First-principles data

1. AlCu (P4/mmm, no. 123): PBEsol density 5.799 g/cm3, mean NN distance 2.571 Å, cell length a 2.848 Å, length of lattice vector c 3.195 Å, ⟨dNN⟩ (Cu site, 12-fold coordination) 2.663 Å [observed: AlCu (η, C2/m): density 5.31 g/cm³]
2. Ga2CaGeO6 (P21/c, no. 14): r2SCAN atomic volume 11.6 A^3/atom
3. Heusler GaHfCo2: r2SCAN total magnetic moment per atom 0.00 μB per atom [observed: saturation moment per atom 0.15 μB]
4. OsTiMgLiO6 (R3, no. 146): r2SCAN formation energy with respect to competing phases 52 meV atom⁻¹
5. Ba2H2Te (P-3m1, no. 164): G0W0 with spin-orbit coupling calculated Eg 3.08 eV
6. AsO2Cl3 (Pc, no. 7): r²SCAN+D4 ΔHf -0.61 eV atom⁻¹
7. KVWCl6 (P1): HSE06 calculated Eg 2.84 eV
8. AgLa4LiO8 (Cmmm, no. 65): r2SCAN electronic contribution to the dielectric constant from r2SCAN 4.73
9. AgBSe2 (I-42d, no. 122): r²SCAN, of the electrons alone, at long wavelengths double refraction 0.144, optical index n 2.850
10. Ba2PtO2 (R-3m): HSE06 calculated minimum vertical gap between the valence and conduction bands 2.77 eV, density 6.94 g/cm3, formation energy with respect to competing phases 45 meV atom⁻¹
11. PdSO4 (C2/c, no. 15): r²SCAN, with polar phonons by Feynman's polaron electron large-polaron effective mass 5.909 m0
12. orthorhombic TiCaO3 (Pnma, no. 62): r²SCAN with independent particles and HSE06's gap, where absorption reaches 1 per μm photon energy at α = 1 × 10⁴ cm⁻¹ 3.97 eV
13. Ag3Co2F7 (Imm2): r²SCAN+U ΔHf -1.72 eV atom⁻¹
14. V2CdO5 (Pmmn, no. 59): r²SCAN+rVV10 density 5.04 g/cm3, formation energy with respect to competing phases 19 meV atom⁻¹, E_coh per atom 5.53 eV atom⁻¹
15. WV (Pm-3m, no. 221): PW91 density of states within about 0.4 eV of the Fermi energy 0.806 states/eV per atom, ΔE_mix vs. Im-3m V and Im-3m W -80.61 meV atom⁻¹
16. Li2Se (Pnma, no. 62): HSE06 calculated Eg 4.14 eV